Compound; Space group; System; Theory; Remark; Result; observed
V2Fe; P-3m1; at 5 GPa; r2SCAN-L; -; density of states N(E) averaged over approximately E_F ± 0.2 eV 0.518 states/eV per atom; -
RhSi₂; Fm-3m; -; OFR2; -; "density of states N(E) averaged over approximately E_F ± 0.2 eV 0.319 states/eV per atom; average band velocity magnitude at E_F 8.627 10⁵ m/s"; -
GaZnTiZr; I-4m2; -; PBEsol; -; "density of states N(E) averaged over approximately E_F ± 0.2 eV 0.788 states/eV per atom; average band velocity magnitude at E_F 3.214 10⁵ m/s"; -
Mo3Rh2Pt; P4/mmm; on the lattice of V3Rh2Pt; PBEsol; -; "density of states N(E) averaged over approximately E_F ± 0.2 eV 0.644 states/eV per atom; unscreened plasma energy averaged over polarisation directions 6.103 eV; unscreened plasma energy in the basal plane 6.558 eV; ρ_0λ averaged over transport directions 9.631 10⁻¹⁶ Ω m²; in-plane ρλ product 8.667 10⁻¹⁶ Ω m²; c-axis resistivity–mean free path product 12.38 10⁻¹⁶ Ω m²"; -
W₂Zr₂N₃; C2/m; uniaxially strained by -0.8% along [100]; BLYP; -; density of states N(E) averaged over approximately E_F ± 0.2 eV 0.260 states/eV per atom; -
AlGa₂Tl₂Sb₅; R3m; -; LDA; -; density of states N(E) averaged over approximately E_F ± 0.2 eV 0.082 states/eV per atom; -
TaW₂S₂Se₂Te₂; P3m1; -; r2SCAN+D3(BJ); -; density of states N(E) averaged over approximately E_F ± 0.2 eV 0.493 states/eV per atom; -
Mg₂CaGe₂; I4/mmm; -; HSE06; -; density of states N(E) averaged over approximately E_F ± 0.2 eV 0.235 states/eV per atom; -
MoBaN₂; P4/nmm; constrained to the BaSnN₂ lattice; PBEsol; -; density of states N(E) averaged over approximately E_F ± 0.2 eV 0.883 states/eV per atom; -
GaRu₅Ti₄(110); P4/mmm; 8.6-Å-thick slab; HSE12s; -; density of states N(E) averaged over approximately E_F ± 0.2 eV 0.496 states/eV per atom; -
MnBaGe; P4/nmm; -; r²SCAN; doubtful: it relaxed to a cell whose proportions differ from the given one's by over 8%; "density of states N(E) averaged over approximately E_F ± 0.2 eV 0.549 states/eV per atom; near-E_F spin polarization 6.26 %; highest spin magnetic moment among all atomic sites 4.166 Bohr magnetons"; ordered moment 3.7 μB (powder, for Mn, neutron diffraction)
Rh₂PtMn; P4/mmm; at 2.5 GPa; BEEF-vdW; -; "density of states N(E) averaged over approximately E_F ± 0.2 eV 1.363 states/eV per atom; average band velocity magnitude at E_F 3.018 10⁵ m/s; near-E_F spin polarization 41.83 %; highest spin magnetic moment among all atomic sites 3.458 Bohr magnetons"; -
InMg₇; P-6m2; -; BEEF-vdW; -; density of states N(E) averaged over approximately E_F ± 0.2 eV 0.416 states/eV per atom; -
IrBa₃O₆; Fm-3m; -; TPSS; -; "density of states N(E) averaged over approximately E_F ± 0.2 eV 0.231 states/eV per atom; near-E_F spin polarization 74.55 %; highest spin magnetic moment among all atomic sites 1.597 Bohr magnetons"; -
MgTaIr2; P4/mmm; -; optPBE-vdW; -; "density of states N(E) averaged over approximately E_F ± 0.2 eV 0.664 states/eV per atom; average band velocity magnitude at E_F 4.259 10⁵ m/s"; -
HfNi₂Ge₂; I4/mmm; -; PBEsol; -; "density of states N(E) averaged over approximately E_F ± 0.2 eV 0.574 states/eV per atom; isotropic shear modulus μ (Hill approximation) 54.41 GPa; VRH Young's modulus 147.4 GPa; c11 208.7 GPa; c12 136.5 GPa; c13 147.0 GPa"; -
rutile VO2; P42/mnm; -; LDA+U; -; "density of states N(E) averaged over approximately E_F ± 0.2 eV 0.104 states/eV per atom; near-E_F spin polarization 100 %; highest spin magnetic moment among all atomic sites 1.052 Bohr magnetons"; -
IrPdSi; P4/nmm; on the lattice of IrNiSi; r2SCAN-L; -; density of states N(E) averaged over approximately E_F ± 0.2 eV 0.582 states/eV per atom; -
SrLuO4; Cm; -; PBEsol+SOC; doubtful: a missing or small moment may come from starting with too little spin, or none; density of states N(E) averaged over approximately E_F ± 0.2 eV 0.995 states/eV per atom; -
Ni₃Pt₅; R-3m; -; PBEsol; doubtful; density of states N(E) averaged over approximately E_F ± 0.2 eV 1.476 states/eV per atom; -
Ag2Rh3Zn; P4/mmm; -; LAK; -; "density of states N(E) averaged over approximately E_F ± 0.2 eV 0.958 states/eV per atom; near-E_F spin polarization -59.35 %; highest spin magnetic moment among all atomic sites 1.108 Bohr magnetons"; -
2H-NbS₂; -; -2.4% isotropic strain within the (0001) plane; BEEF-vdW; -; "density of states N(E) averaged over approximately E_F ± 0.2 eV 0.869 states/eV per atom; strain energy 17.65 meV per atom; average in-plane stress (tensile positive) -5.738 GPa"; -
InHf₃; Pm-3n; -; r²SCAN; -; "density of states N(E) averaged over approximately E_F ± 0.2 eV 0.805 states/eV per atom; isotropic shear modulus μ (Hill approximation) 62.64 GPa; VRH Young's modulus 158.6 GPa; c11 229.9 GPa; c12 54.63 GPa; c44 49.90 GPa"; -
BaZrPd2Sb2; P-3m1; +1.5% biaxial strain in the (0001) plane; r²SCAN; -; "density of states N(E) averaged over approximately E_F ± 0.2 eV 0.465 states/eV per atom; strain energy 6.112 meV per atom; average in-plane stress (tensile positive) 2.600 GPa"; -